DFT results

[GGA-PBE] rhombohedral Na₂SnTeO₆ (R3, rhombohedral): calculated density = 4.71 g/cm^3, formation energy ΔEcp relative to the most competing phases = -35 meV/atom, E_coh per atom = 4.15 eV/atom
[r²SCAN] monoclinic Lu₂ZnGeO₆ (P2₁/c, monoclinic): calculated density = 9.01 g/cm^3, formation energy ΔEcp relative to the most competing phases = 39 meV/atom, E_coh per atom = 5.92 eV/atom
[r²SCAN+U] monoclinic CsNiO₂ (C2/m, monoclinic) (remark: the magnetic order is undecided): largest local moment = 0.82 μB, magnetization = 0.13 T, lowest energy among non-FM spin configurations, referenced to FM = -0.3 meV per magnetic atom
[DFT-LDA] InGa3P4 (P-4m2) (remark: doubtful): CBM effective mass = 0.19 mₑ
[r²SCAN+rVV10] Tl3SrCl5 (Cm): calculated density = 5.32 g/cm^3, E_coh per atom = 3.46 eV/atom
[r²SCAN+U] tetragonal Ca₂FeO₃Cl (P4/nmm, tetragonal): total magnetic moment per atom = 0.00 μB/atom
[r²SCAN] silver subfluoride (Ag2F) (P-3m1): near-Fermi-level density of states (DOS, window half-width ≈ 0.2 eV) = 0.112 states/eV per atom, orientationally averaged unscreened plasma frequency = 4.773 eV, bare in-plane plasma frequency ωp,ab = 5.620 eV, ħω_p,c = 2.274 eV, direction-averaged ρλ = 23.55 10⁻¹⁶ Ω m², bulk resistivity × MFP, basal plane = 17.02 10⁻¹⁶ Ω m²
[r²SCAN] RuAl6 (R-3): elastic stiffness constant C33 = 219.6 GPa, elastic stiffness constant C44 = 83.39 GPa, VRH Poisson's ratio = 0.253, polycrystalline P-wave velocity = 7.413 km/s, vt (polycrystal) = 4.262 km/s, θD^el = 573.4 K [lab value: RuAl6 (Cmcm): Debye temperature = 458 K (polycrystal, calorimetric, T³ term of the heat capacity below 3 K)]